Computed values

We ran r2SCAN on HfAg (space group Cmcm) and found that its volume is 20 Å³ per atom.

When orthorhombic Mo₂TaSi₃ (space group Amm2, No. 38) is calculated with SevenNet-l3i5 (machine-learned potential), the volume is 15 Å³ per atom.

When monoclinic LaAm₂N₃ (space group C2/m, No. 12) is calculated with r2SCAN, the volume is 16 Å³ per atom.

When Ca4Lu2O7 (space group R-3m) is calculated with r2SCAN, the volume is 13 Å³ per atom.

When orthorhombic MgAlBO₄ (space group Pnma, No. 62) is calculated with r2SCAN, the volume is 9 Å³ per atom. In experiments on it, the volume is 8.66 Å³/atom (diffraction).

We ran r2SCAN on tetragonal CaThSb₂ (space group P4/mmm, No. 123) and found that its volume is 33 Å³ per atom.

When CaLa2Fe3Ru3Ge6 (space group I-4m2) is calculated with r2SCAN, the volume is 18 Å³ per atom.

When CaCuAl (space group P-6m2) is calculated with LDA, the volume is 20 Å³ per atom.